Computed values

Q: What does r2SCAN+U+rVV10 give for UVCl6 (space group C2/m)?
A: The conduction-band effective mass at 4° from [101] is 18 m_0.

Q: What does r2SCAN with hybrid band edges give for amorphous Al0.8B0.2O0.91N0.39 on GaN (remark: a learned potential made the glass)?
A: The valence-band offset (GaN minus Al0.8B0.2O0.91N0.39) is 0.300 eV.

Task: estimate the DD-RSH-CAM result for substitutional F on the Se site (F_Se) in bismuth oxyselenide (Bi2O2Se) (space group C2/c).
Answer: (0/+) thermodynamic transition level above the valence band edge 1.65 eV and (0/+) thermodynamic transition level below the conduction band edge 0.00 eV

Task: estimate the vdW-DF result for cubic perovskite strontium ferrate(IV) (space group Pm-3m) (under uniaxial strain of +4.5% in the [001] direction).
Answer: V/N 12.1 Å3/atom

Q: What does r2SCAN+rVV10 give for K2N3 (space group Fdd2)?
A: The ΔHf is -0.12 eV per atom.

Q: What does r2SCAN with spin–orbit coupling give for valence-band holes in pentafluorophenylsilver (AgC6F5) (space group Cmcm)?
A: The absolute Seebeck coefficient S(T = 900 K) at doping level N = 1e+18 cm⁻³ is 676 μV K⁻¹, the absolute Seebeck coefficient S(T = 900 K) at doping level N = 1e+19 cm⁻³ is 478 μV K⁻¹, the absolute Seebeck coefficient S(T = 900 K) at doping level N = 1e+20 cm⁻³ is 281 μV K⁻¹ and the absolute Seebeck coefficient S(T = 900 K) at doping level N = 1e+21 cm⁻³ is 92 μV K⁻¹.

Q: What does r²SCAN give for SrCu2Zn (space group R-3m)?
A: The density ρ is 5.648 g/cm3, the mean nearest-neighbour distance is 2.603 Å, the lattice constant a is 4.253 Å, the lattice parameter c is 15.77 Å and the mean distance d_avg of the 7 nearest atoms from the Cu site is 2.580 Å.

Q: What does r²SCAN give for Zr3Rh2Zn (space group P4/mmm)?
A: The imaginary part of the interband dielectric function at 0.5 eV is 55, the imaginary part of the interband dielectric function at 0.75 eV is 57, the imaginary part of the interband dielectric function at 1 eV is 42, the imaginary part of the interband dielectric function at 1.25 eV is 34, the imaginary part of the interband dielectric function at 1.5 eV is 27 and the imaginary part of the interband dielectric function at 2 eV is 19.

Q: What does r²SCAN give for CuAg4In (space group P4/mmm)?
A: The avg. Bader vol. (Cu) is 12.5 Å³, the avg. Bader vol. (Ag) is 17.7 Å³ and the avg. Bader vol. (In) is 19.8 Å³.

Measurements on CaTiO3 (perovskite, Pnma) find a band gap of 3.56 eV.
Task: estimate the r2SCAN+D3(BJ)-ATM result for calcium titanate (CaTiO3) (space group R-3).
Answer: calculated E_gap 4.16 eV

Task: estimate the r²SCAN result for Sn7S2SeTe4 (space group R3m) (in the unit cell of Ge7S2SeTe4) (remark: doubtful: the result may have an error that comes from the set-up or the analysis).
Answer: average distance from the Sn site to its first coordination shell 2.927 Å

As measured, unstrained HfSiO4 (I41/amd) has a volume of 10.73 Å³/atom (diffraction).
Task: estimate the r2SCAN+SOC result for hafnon (hafnium silicate) (biaxial ε∥ = -1%, (100) plane).
Answer: V/N 10.6 Å3/atom